| compound | symmetry | case | experiment | method | remark | result |
|---|---|---|---|---|---|---|
| YBi2Cu2O4Se2 | I4/mmm | - | - | r2SCAN+rVV10 | - | ∂P_a/∂T at constant strain at room temperature 3.5 MPa/K; ∂P_b/∂T at constant strain at room temperature 3.5 MPa/K; thermal pressure coefficient along the c axis at room temperature 2.0 MPa/K |
| 1T-HfS₂ | - | substitutional scandium on the hafnium site, growth conditions giving the lowest defect formation energy | - | r2SCAN+rVV10 with HSE06 band edges | - | formation energy (charge +1, Fermi level at VBM) 1.83 eV; formation energy (charge 0, Fermi level at VBM) 1.25 eV; formation energy (charge -1, Fermi level at VBM) 1.28 eV |
| rhombohedral Sc₈CN₃S₄ | R3̄m | - | - | r2SCAN | - | Sc 3d projected DOS at the Fermi level (states/eV per Sc atom) 0.55; C 2p projected DOS at the Fermi level (states/eV per C atom) 0.065; N 2p projected DOS at the Fermi level (states/eV per N atom) 0.047; S 3p projected DOS at the Fermi level (states/eV per S atom) 0.062 |
| monoclinic LuInSc₂Tl₄Se₈ | C2/m | - | - | r2SCAN | - | calculated density 7.019 g/cm3; average nearest-neighbour interatomic distance 2.893 angstrom; unit-cell edge length a 13.93 angstrom; unit-cell edge length b 8.037 angstrom; unit cell dimension c 9.020 angstrom; lattice angle β of the conventional cell 121.0 deg |
| two-layer pseudowollastonite (CaSiO₃) | - | - | bulk modulus 81 GPa (single crystal, single-crystal XRD in diamond anvil cell to 10 GPa) | r2SCAN, Reuss's bound at 300 K | - | r2SCAN Reuss-averaged bulk modulus at room temperature 81.8 GPa |
| Zr4Ni2N | Fd-3m | neutral Zr vacancy, site 48f at 0.44 0.12 0.12, Zr-rich | - | r2SCAN | - | formation energy before relaxation 4.22 eV |
| fluorite-type CaF₂(111)–Bi(0001) interface | - | - | - | r2SCAN+rVV10 | this method failed a lab check: a work of adhesion's change between two substrates | separation work 0.20 J m-2; work of adhesion (capped at twice the metal surface energy) 0.20 J m-2; contact angle (CA) 110 deg |
| monoclinic Fe₂Al₉(102) | P2₁/c | - | - | r2SCAN | - | surface energy γ 1.4 J m-2 |
| rhombohedral TlVF₂ | R3̄m | - | - | HSE06 | - | computed band gap 0.0 eV |
| rhombohedral CoIr₂Zn | R3m | - | - | r2SCAN | - | plasma frequency 6.08 eV; v_F,rms 5.49 ×10⁵ m/s; ρ·λ 8.62 ×10⁻¹⁶ Ω m²; smallest intraband plasma frequency 4.53 eV; max. plasma freq. 6.72 eV; ρλ along the most favorable axis 7.01 ×10⁻¹⁶ Ω m² |
| tetragonal Y₂RuNi | P4/mmm | substitutional lutetium on the yttrium site, substitution level 1/16 | - | r2SCAN | - | unit-cell edge length a 3.395 angstrom; unit cell dimension c 6.682 angstrom; mean distance between the dopant and its 8 nearest neighbours 2.895 angstrom; ΔV/V (per-atom volumes) -0.495 % |
| monoclinic Ni₃BAs | C2/m | - | - | r2SCAN | - | hyperbolic spectral bandwidth Δ(ħω) 0.00 eV; avg. Im ε_inter for λ from 800 to 2500 nm 43 |
| tetragonal PdCu₂Zn₅ | I4/mmm | - | - | r2SCAN | - | V/N 13 Å^3/atom |
| beta-HgS | F4̄3m | +2.4% [110] uniaxial strain | - | PBEsol | - | E(ε) − E(0) 1.981 meV per atom; σ_uniaxial (tensile > 0) 1.088 GPa |
| trigonal ordered AlAs₀.₂₅Sb₀.₇₅ | P3m1 | +3% [0001] uniaxial strain | - | r2SCAN | - | mean lateral strain ε_lat -0.526 % |
| hexagonal BaLaAu₂Sb₂ | P6₃/mmc | 121Sb Mössbauer resonance | - | r2SCAN+rVV10 | - | δ(Sb) relative to InSb 1.11 mm/s; nuclear quadrupole coupling constant of antimony 8.17 mm/s; principal component of the electric field gradient at the antimony site -18.6 ×10²¹ V/m²; antimony electric field gradient (EFG) asymmetry parameter 0.00 |
| orthorhombic TmAlGe | Cmcm | - | - | r2SCAN | - | interband imaginary permittivity ε″ at 0.5 eV 21; interband imaginary permittivity ε″ at 0.75 eV 20; interband imaginary permittivity ε″ at 1 eV 29; interband imaginary permittivity ε″ at 1.25 eV 25; interband imaginary permittivity ε″ at 1.5 eV 21; interband imaginary permittivity ε″ at 2 eV 24 |
| rhombohedral MgMnTi₂O₆ | R3 | - | - | r2SCAN+U shifted to the HSE06 gap | - | n(E ⊥ c) at 589 nm 2.30; refractive index n in the crystallographic c direction at λ = 589 nm 2.14 |
| tetragonal Fe₅NiRh₂ | I4/mmm | - | - | r2SCAN + spin-orbit coupling | - | Ni orbital moment for magnetization along the c axis 0.047 μB; μ_orb of Ni (spins ∥ a) 0.058 μB |
| trigonal TmAcWO₆ | P312 | substitutional gadolinium on the actinium site | - | r2SCAN with HSE06 band edges | further charges may be stable | number of unpaired spins in the +2 charge state (4f electrons not counted) 0.00; number of unpaired spins in the +1 charge state (4f electrons not counted) 1; number of unpaired spins in the 0 charge state (4f electrons not counted) 0.00 |
| monoclinic CsAlP₂TeS₆ | C2 | - | - | HSE06 | - | computed direct band gap 3.08 eV; bandgap calculated with spin–orbit coupling (SOC) 2.80 eV; computed SOC-corrected minimum direct gap 3.00 eV |
| rhombohedral Sc₂Ru₃Zn | R3̄m | - | - | r2SCAN | - | T_C 408 K; T_MFA 613 K; asymptotic Curie temperature 613 K; total magnon bandwidth W_mag 917 meV |
| cubic Mg₂Sc₆N | Fm3̄m | - | - | PET-OMAD-S (machine-learned potential) | - | V/N 21 Å^3/atom |
| orthorhombic YMgInTe₃ | Cmcm | - | - | r2SCAN+rVV10 shifted to the HSE06 gap | - | n_a(589 nm) 3.57; refractive index n_b at 589 nm 3.48; refractive index n in the crystallographic c direction at λ = 589 nm 3.42 |
| α-MgSO₄ | - | valence-band holes | - | r2SCAN + spin-orbit coupling | - | thermopower S with 1e+18 carriers/cm³ at room temperature 676 μV K⁻¹; thermopower S with 1e+19 carriers/cm³ at room temperature 479 μV K⁻¹; thermopower S with 1e+20 carriers/cm³ at room temperature 291 μV K⁻¹; thermopower S with 1e+21 carriers/cm³ at room temperature 134 μV K⁻¹ |
| monoclinic Ti₅N₂ | C2/c | - | - | r2SCAN | - | plasma frequency 2.07 eV; v_F,rms 2.04 ×10⁵ m/s; ρ·λ 25.3 ×10⁻¹⁶ Ω m²; smallest intraband plasma frequency 1.87 eV; max. plasma freq. 2.37 eV; ρλ along the most favorable axis 19.7 ×10⁻¹⁶ Ω m² |
| film of α-W(111) on trigonal La₂O₃(0001) | - | - | - | r2SCAN+rVV10 | - | shortest distance across the interface 1.96 angstrom; dipole potential step across the interface 1.40 eV |
| In2MnZnF6 | Fm-3m | - | - | MACE-MPA-0 (machine-learned potential) | - | bulk modulus B 67 GPa |
| orthorhombic Y₃O₄Cl | Cmcm | at T = 300 K | - | r2SCAN | - | median heat-carrier MFP 6.6 nm; median group velocity of heat-carrying phonons 2.7 km s⁻¹; median heat-carrier lifetime 2.7 ps |
| rhombohedral AlNi | R3̄m | - | - | optB86b-vdW | - | mean density of states in a window of roughly ±0.2 eV centred on E_F 0.397 states/eV per atom; mean Fermi speed 6.402 10⁵ m/s |
| orthorhombic Mg₄Sn₃ | Immm | pressurized to 1 GPa | - | TM | - | mean density of states in a window of roughly ±0.2 eV centred on E_F 0.405 states/eV per atom |
| Pt3CuZn2 | P4/mmm | - | - | r2SCAN | - | DOS at the Fermi level (SOC included) 0.29 per eV per atom; cohesive energy with SOC 4.17 eV atom⁻¹ |